Zn3TeS2 [Cc, monoclinic] by r2SCAN => cell volume per atom 22 Å3/atom
AgCo(SO4)2 [C2/m, monoclinic] by r2SCAN+U => cell volume per atom 12 Å3/atom
GaGe3N5 [P63/mmc, hexagonal] by r2SCAN => density 5.19 g/cc, energy relative to the most stable decomposition products 192 meV per atom, crystal binding energy relative to isolated atoms 4.35 eV/atom
RuTa2O7F [Cmmm, orthorhombic] by r2SCAN => magnetic moment per atom 0.0 Bohr magnetons per atom
LuScTa2O8 [I-4m2, tetragonal] by PBEsol => formation energy per atom -3.1 eV/atom
ScZrZn2 [Fm-3m] by r2SCAN => electrical resistivity at 300 K 48 μΩ-cm
Zr2RhCu [Amm2, orthorhombic] by r2SCAN => unscreened plasma energy of the conduction electrons 3.39 eV, lowest unscreened intraband plasma energy over electric-field directions 3.13 eV, lowest plasmon energy 15.02 eV, −ε_1/ε_2 at 633 nm 0.07, solar absorptance of an opaque sample 41 %, visible transmittance T_vis at a film thickness of 10 nm 26 %
α-MgSO4, vanadium-on-magnesium substitution by r2SCAN with HSE06 band edges => number of unpaired electrons (q = +2) 1, number of unpaired electrons (q = +1) 2, number of unpaired electrons (q = 0) 3
TaO2 [I41/a, tetragonal] by r2SCAN => theoretical VBM–CBM gap 0.7 eV [experiment: TaO2 (P42/mnm): band gap = 0.3 eV (film, spectroscopic ellipsometry)]
SrBiO3 [R3, rhombohedral], mobile holes (h⁺) by HSE06+SOC (remark: The holes are so heavy that they may hop rather than move in bands, which the calculation assumes) => thermoelectric power at 300 K and a carrier density of 1e+18 cm⁻³ 826 μV/K, thermoelectric power at 300 K and a carrier density of 1e+19 cm⁻³ 628 μV/K, thermoelectric power at 300 K and a carrier density of 1e+20 cm⁻³ 429 μV/K, thermoelectric power at 300 K and a carrier density of 1e+21 cm⁻³ 227 μV/K
Hf13Mo3N16 [P3m1, trigonal], neutral vacant nitrogen site by r2SCAN => ΔM_tot per vacancy 0.00 μB
Gd(SO4)(OH) [P21/c] by r2SCAN => B/G ratio 2.53, v_l 5.24 km s⁻¹, transverse elastic wave velocity v_t 2.67 km s⁻¹, mean sound velocity v_m 2.99 km s⁻¹, Debye temperature (Θ_D) 400 K, minimum phonon thermal conductivity 1.2 W/m-K
La2RhCuAs2O2 [P-4m2] by r2SCAN (remark: metallic, and in good metals electrons carry most of the heat) => B/G ratio 2.30, v_l 4.51 km s⁻¹, transverse elastic wave velocity v_t 2.36 km s⁻¹, mean sound velocity v_m 2.64 km s⁻¹, Debye temperature (Θ_D) 299 K, minimum phonon thermal conductivity 0.74 W/m-K
SrO2 [C2/c] by r2SCAN => splitting of the top two valence bands 0.02 eV
Hg2GeSiAs4 [I-4] by r2SCAN+rVV10 => density 6.81 g/cc, energy relative to the most stable decomposition products 43 meV per atom, crystal binding energy relative to isolated atoms 2.84 eV/atom
MnNi6Ge [P4/mmm, tetragonal] by r2SCAN => Ge 4p PDOS per atom integrated over occupied states 3.2, occupied Ge 4p band centre relative to E_F -4.99 eV
CoZn [P4/mmm] by r2SCAN+SOC => local orbital moment on Co for spin quantisation along the c axis 0.074 μB, orbital moment of Co for a-axis magnetisation 0.071 μB
BeCd3Se2Te2 [Cmm2, orthorhombic] by r2SCAN => elastic-constant Debye temperature T_D 203.2 K
Lu2Si2O7 [P43212] by r2SCAN => elastic stiffness constant C11 320 GPa, elastic stiffness constant C12 104 GPa, elastic stiffness constant C13 85.9 GPa, elastic stiffness constant C33 348 GPa, elastic stiffness constant C44 58.6 GPa, elastic stiffness constant C66 76.5 GPa
Ba4SbAsCl2 [P2/m, monoclinic] by r2SCAN+rVV10 => formation energy per atom -2.0 eV/atom
Co4RuAl3 [P4mm] by PBEsol+DMFT => maximum dynamically screened moment of a d shell in the paramagnetic state 1.054 μB, max. d-shell μ_inst 1.685 μB, quasiparticle mass enhancement 2.847
C8H10O4 [P-1, triclinic] by r2SCAN+rVV10 => density-of-states mass of conduction electrons 3.8 mₑ, N_C (300 K) 1.9e+20 cm⁻³, E_CB2 − E_CB1 2.36 eV, hole effective mass 2.0 mₑ, valence-band density-of-states effective mass 2.9 mₑ, valence band effective density of states N_v at 300 K 1.2e+20 cm⁻³
Ac2MnIrO8 [P-1] by HSE06 => largest magnitude of the magnetisation integrated over one Mn-centred atomic sphere 2.64 μB, largest magnitude of the magnetisation integrated over one Ir-centred atomic sphere 0.42 μB, largest magnitude of the magnetisation integrated over one O-centred atomic sphere 0.17 μB
Ca4Ta2O9 [P21/c, monoclinic], vanadium-on-tantalum substitution, site 4e at 0.17 0.51 0.34, in the growth that favours it most by r2SCAN with HSE06 band edges (remark: further charges may be stable) => charge-state 0 formation energy (E_F at the VB maximum) 0.84 eV, charge-state -1 formation energy (E_F at the VB maximum) 4.18 eV, charge-state -2 formation energy (E_F at the VB maximum) 8.42 eV, charge-state -3 formation energy (E_F at the VB maximum) 13.65 eV